Computed values

Task: estimate the r2SCAN result for UV2O8 (Pnma).
Answer: ΔE_f -2.78 eV/atom

Task: estimate the r2SCAN result for CsWO2F3 (Imma).
Answer: ΔE_f -2.81 eV/atom

Task: estimate the r2SCAN result for Sc2Zn3Ga2 (C2/m).
Answer: ΔE_f -0.46 eV/atom

Q: What does LDA give for TaS2 (Pa-3) (remark: doubtful: it includes the strain energy of another functional's geometry)?
A: The ΔE_f is -0.81 eV/atom.
In experiments on TaS2 (phase not stated), the formation enthalpy is -84.6 kcal/mol (298 K).

Q: What does PET-OMATPES (a learned potential that was trained on r2SCAN), at its own relaxed structure and not DFT's give for LuPd3 (Pm-3m)?
A: The ΔE_f is -0.96 eV/atom.

Task: estimate the r2SCAN result for wollastonite (CaSiO3) (P-1).
Answer: ΔE_f -3.28 eV/atom
Experiment gives it a formation enthalpy of -1635 kJ/mol (298 K, Kubaschewski's thermochemical tables).

Task: estimate the r2SCAN result for BaAl3Ge (I4mm).
Answer: ΔE_f -0.33 eV/atom

Q: What does WC give for La3YLu2O9 (P3m1) (remark: doubtful: it includes the strain energy of another functional's geometry)?
A: The ΔE_f is -3.55 eV/atom.

Task: estimate the PBEsol result for ScHf3C2Te2 (P-6m2).
Answer: ΔE_f -0.94 eV/atom

Task: estimate the HSE06 result for BaSr2CaO4 (Cmmm).
Answer: ΔE_f -2.72 eV/atom

Task: estimate the r2SCAN result for Sc2IrO6 (P321).
Answer: ΔE_f -2.44 eV/atom

Task: estimate the r2SCAN result for LaIn2Sn (P4/mmm).
Answer: ΔE_f -0.60 eV/atom

Q: What does r2SCAN+rVV10 give for Fr5Rb3H8 (R-3m)?
A: The ΔE_f is -0.24 eV/atom.

Q: What does TPSS give for Mg3BeP2O (P4/mmm)?
A: The ΔE_f is -0.89 eV/atom.

Task: estimate the MS2 result for Rb2Na2STe (P4mm) (remark: doubtful: it includes the strain energy of another functional's geometry).
Answer: ΔE_f -1.11 eV/atom

Q: What does r2SCAN give for Ag2CdO4 (I41/amd)?
A: The ΔE_f is -0.35 eV/atom.

Task: estimate the r2SCAN result for W2S3O3 (C2/m).
Answer: ΔE_f -1.21 eV/atom

Q: What does r2SCAN give for Ra2SrPuO6 (P21/c)?
A: The ΔE_f is -3.01 eV/atom.

Q: What does r2SCAN+rVV10 give for Sr5As2OSe (Cmc21)?
A: The ΔE_f is -1.91 eV/atom.

Task: estimate the r2SCAN result for TaCo2B4 (Immm).
Answer: ΔE_f -0.48 eV/atom

Q: What does SCAN give for Ag2GeSiS4 (Fmm2)?
A: The ΔE_f is -0.40 eV/atom.

Q: What does r2SCAN+rVV10 give for TlAuSnTe2 (P2/c)?
A: The ΔE_f is -0.19 eV/atom.

Task: estimate the PBEsol result for Ni3Au2Ga (Cmmm).
Answer: ΔE_f -0.15 eV/atom

Task: estimate the r2SCAN result for BaGdZn2Ge2 (P63/mmc).
Answer: ΔE_f -0.67 eV/atom

Q: What does r2SCAN+rVV10 give for AuScTe2 (R-3m) (no spin)?
A: The ΔE_f is -0.78 eV/atom.

Q: What does r2SCAN+rVV10 give for InW3Te3 (P63/m)?
A: The ΔE_f is -0.08 eV/atom.

Task: estimate the PET-OMat-S (machine-learned potential) result for TiZrGe (P4/nmm).
Answer: ΔE_f -0.45 eV/atom

Task: estimate the r2SCAN result for Tb3Au3Ga8 (Immm).
Answer: ΔE_f -0.62 eV/atom

Task: estimate the HSE06 result for Zn3Hg2S4Se (I-4m2).
Answer: ΔE_f -0.64 eV/atom

Q: What does r2SCAN give for MnRh2Pt (I-4m2)?
A: The ΔE_f is -0.33 eV/atom.

Q: What does MS0 give for Rb2ScRuO6 (Fm-3m)?
A: The ΔE_f is -1.82 eV/atom.

Q: What does r2SCAN give for Ti3Cr2 (R-3m)?
A: The ΔE_f is 0.11 eV/atom.